Computed values

r2SCAN gives SnCa in Cmcm (with the lattice vectors of BaSn) a DOS within ~0.2 eV of EF of 0.403 states/eV per atom, an average electron speed at the Fermi level of 4.165 10⁵ m/s, a Drude ħω_p (rms average over x, y and z) of 2.437 eV and a direction-averaged ρλ of 42.82 10⁻¹⁶ Ω m².
Experiment gives Rh4YB4 (P42/nmc) a band gap of 0 eV (CeCo4B4 type, a metal, no gap). r2SCAN gives Rh4YB4 in P42/nmc a calculated bandgap of 0.00 eV.
r2SCAN predicts that Sc3As2S in I4/mmm has a crystal density of 4.47 g/cm³, an energy above the convex hull of competing phases of 10 meV/atom and a DOS at the Fermi level of 0.28 per eV per atom.
PET-OMat-S (machine-learned potential) predicts that Li2PtCl6 in Fm-3m has a V/N of 24.5 Å³/atom.
Experimentally, Th2Se5 (Pbcn) has a volume of 24.07 Å³/atom (diffraction). rev-vdW-DF2 predicts that Th2Se5 in P42/nmc has a V/N of 24.3 Å³/atom.
r2SCAN+rVV10 gives AlCo2Si2 in P-3m1 a total magnetic moment per atom of 0.00 μB/atom.
HSE06 gives arsenic dioxide in Pnma an ε_inf of 3.12, a lowest optical phonon frequency at Γ of 27 cm-1 and a maximum zone-center phonon frequency with LO-TO splitting of 992 cm-1.
HSE06 gives Ca2AsH in P4/nmm a calculated smallest direct band-gap energy Eg,dir of 2.20 eV, a crystal density of 3.23 g/cm³ and an energy above the convex hull of competing phases of 25 meV/atom.
In the lab, VZn3 (Pm-3m) at ambient pressure shows a volume of 14.24 Å³/atom (diffraction). LDA predicts that VZn3 in Pm-3m (at 2 GPa) has a V/N of 12.6 Å³/atom.
Experiment gives CuTe (Pmmn) a formation enthalpy of -23.5 kJ/mol, or -0.122 eV per atom (at 298 K, from the electromotive force of cells). r2SCAN+rVV10 predicts that copper(II) telluride in P21/c has a heat of formation of -0.01 eV atom⁻¹.
When MoN (phase not stated) is measured, the formation enthalpy is -17 kcal/mol, or -0.369 eV/atom. r2SCAN gives NiAs-type molybdenum mononitride a heat of formation of -0.48 eV atom⁻¹.
PBE gives B32 GaLi (biaxial ε∥ = -2%, (001) plane) an average electron speed at the Fermi level of 6.310 10⁵ m/s, a strain energy per atom of 1.872 meV/atom and an average in-plane stress (σxx + σyy)/2 (tensile > 0) of -1.194 GPa.